crystal & space group & method & polycrystalline shear modulus G [GPa] & polycrystalline Young's modulus E [GPa] & effective isotropic Poisson ratio & elastic stiffness constant C11 [GPa] & elastic stiffness constant C12 [GPa] & elastic stiffness constant C13 [GPa] & measured \\
\hline
rock-salt CaTe & #225 & LAK & 25.9 & 63.7 & 0.230 & 85.7 & 16.1 & 16.1 & - \\
NaCl-type LiBr & - & BLYP & 12.1 & 30.9 & 0.274 & 31.3 & 18.5 & 18.5 & shear modulus 15.06 GPa (rock salt, 295 K, Hill average of single-crystal elastic constants, ultrasonic pulse), Young's modulus 37.67 GPa (NaCl structure, polycrystal, 298 K, Voigt-Reuss-Hill average of single-crystal constants, from single-crystal elastic constants), Poisson's ratio 0.255 (NaCl structure, polycrystal, 298 K, Voigt-Reuss-Hill average of single-crystal constants, from single-crystal elastic constants), C11 39.4 GPa (single crystal, 298 K), C12 18.8 GPa (rock salt, single crystal) \\
Be3Al2Si6O18 & P6/mcc & r2SCAN+rVV10 & 78.6 & 207 & 0.316 & 314 & 134 & 126 & shear modulus 78.8 GPa (beryl, single crystal, 298 K), Poisson's ratio 0.306 (beryl, single crystal, 298 K, sample of density 2.724 g/cm3, Hill average from single-crystal elastic constants, ultrasonic pulse), C11 297.1 GPa (beryl), C12 123.8 GPa (beryl, single crystal, 298 K), C13 114.5 GPa (beryl, single crystal, 298 K) \\
alpha-Bi₂Mg₃ & #164 & OFR2 & 17.8 & 46.8 & 0.311 & 68.4 & 35.5 & 21.5 & shear modulus 13.4 GPa (resonant ultrasound spectroscopy), Young's modulus 36 GPa (by resonant ultrasound spectroscopy) \\
AlB2-type TiB₂ & - & DFT (r2SCAN) & 266 & 596 & 0.119 & 676 & 66.8 & 106 & shear modulus 263 GPa (isotropic average), Young's modulus 510 GPa (fibre), Poisson's ratio 0.11 (AlB2 type), C11 690 GPa (single crystal), C12 56.5 GPa (single crystal, 300 K, rectangular parallelepiped resonance), C13 101 GPa (hexagonal) \\
rutile (TiO₂) & - & LAK & 112 & 289 & 0.289 & 275 & 201 & 159 & shear modulus 108.1 GPa (rutile, isotropic polycrystalline average), Young's modulus 283 GPa (rutile, ceramic), Poisson's ratio 0.28 (296 K, purity 99.6%, sample density 4.01 g/cm3), C11 269 GPa (rutile, 298 K), C12 176 GPa (rutile, single crystal, 293 K), C13 147 GPa (rutile, single crystal) \\
Be2C & Fm-3m & RPBE & 221 & 481 & 0.0874 & 555 & 14.1 & 14.1 & Young's modulus 313.81 GPa (293 K), Poisson's ratio 0.1 (ceramic, 298 K, hot pressed, 92% dense, 90-96% pure) \\
cubic Y₂O₃ & #206 & vdW-DF2 & 58.8 & 153 & 0.304 & 199 & 96.2 & 96.2 & shear modulus 66.3 GPa (single crystal, 295 K, Brillouin spectroscopy), Young's modulus 180 GPa (ceramic, 298 K), Poisson's ratio 0.3 (cubic, 293 to 1273 K), C11 233 GPa (cubic, single crystal, 298 K), C12 112.4 GPa (single crystal, 295 K, Brillouin spectroscopy) \\